DFT results

| crystal | symmetry | experimental value | functional | result |
|---|---|---|---|---|
| PrRu₃B₂ | P6/mmm | - | r2SCAN | a-axis resistivity at room temperature 42 μΩ-cm; ρ (I ∥ c) at room temperature 25 μΩ-cm |
| Ag₄Zn₅ | I4/mmm | - | r2SCAN | a-axis resistivity at room temperature 5.8 μΩ-cm; ρ (I ∥ c) at room temperature 5.2 μΩ-cm |
| CaGaGe | P6₃/mmc | - | r2SCAN | a-axis resistivity at room temperature 140 μΩ-cm; ρ (I ∥ c) at room temperature 76 μΩ-cm |
| kotulskite (PdTe) | P63/mmc | resistivity 61.7 μΩ cm (NiAs-type hexagonal, single crystal, 300 K, four-probe resistivity) | PBEsol with spin–orbit coupling | a-axis resistivity at room temperature 31 μΩ-cm; ρ (I ∥ c) at room temperature 22 μΩ-cm |
| CaRu₂P₂ | I4/mmm | - | r2SCAN | a-axis resistivity at room temperature 22 μΩ-cm; ρ (I ∥ c) at room temperature 16 μΩ-cm |
| Mg₄IrCu | I422 | - | r2SCAN | a-axis resistivity at room temperature 20 μΩ-cm; ρ (I ∥ c) at room temperature 18 μΩ-cm |
| TmZn₁₂ | I4/mmm | - | r2SCAN | a-axis resistivity at room temperature 13 μΩ-cm; ρ (I ∥ c) at room temperature 7.1 μΩ-cm |
| HfTi₂N₃ | Immm | - | r2SCAN | a-axis resistivity at room temperature 22 μΩ-cm; b-axis resistivity at room temperature 23 μΩ-cm; ρ (I ∥ c) at room temperature 25 μΩ-cm |
| L10 PtZn | - | - | PBEsol with spin–orbit coupling | a-axis resistivity at room temperature 4.1 μΩ-cm; ρ (I ∥ c) at room temperature 2.8 μΩ-cm |
| NiCuSb₂ | P-3m1 | - | PBEsol with spin–orbit coupling | a-axis resistivity at room temperature 7.6 μΩ-cm; ρ (I ∥ c) at room temperature 13 μΩ-cm |
| CoPt₂ | I4/mmm | - | PBEsol | a-axis resistivity at room temperature 3.8 μΩ-cm; ρ (I ∥ c) at room temperature 5.0 μΩ-cm |
| ZrNi₂Al₅ | I4/mmm | - | r2SCAN | a-axis resistivity at room temperature 11 μΩ-cm; ρ (I ∥ c) at room temperature 25 μΩ-cm |
| La₂YO₃ | P-3m1 | - | r2SCAN | a-axis resistivity at room temperature 50 μΩ-cm; ρ (I ∥ c) at room temperature 49 μΩ-cm |
| TiTe₂ (titanium ditelluride) | R-3m | TiTe2 (P-3m1): resistivity 439 μΩ cm (single crystal, 295 K) | PBEsol with spin–orbit coupling | a-axis resistivity at room temperature 42 μΩ-cm; ρ (I ∥ c) at room temperature 320 μΩ-cm |
| MnCoSi | P-62m | - | PBEsol | a-axis resistivity at room temperature 68 μΩ-cm; ρ (I ∥ c) at room temperature 39 μΩ-cm |
| Pt4Si | P4/nmm | - | PBEsol with spin–orbit coupling | a-axis resistivity at room temperature 10 μΩ-cm; ρ (I ∥ c) at room temperature 22 μΩ-cm |
| Nb₃Au₂ | I4/mmm | - | r2SCAN | a-axis resistivity at room temperature 26 μΩ-cm; ρ (I ∥ c) at room temperature 38 μΩ-cm |
| SrGaSi | P-6m2 | - | r2SCAN | a-axis resistivity at room temperature 160 μΩ-cm; ρ (I ∥ c) at room temperature 710 μΩ-cm |
| SmPtP | P-6m2 | - | r2SCAN | a-axis resistivity at room temperature 39 μΩ-cm; ρ (I ∥ c) at room temperature 31 μΩ-cm |
| MnRh₃Ga₂ | P-3m1 | - | PBEsol | a-axis resistivity at room temperature 9.1 μΩ-cm; ρ (I ∥ c) at room temperature 12 μΩ-cm |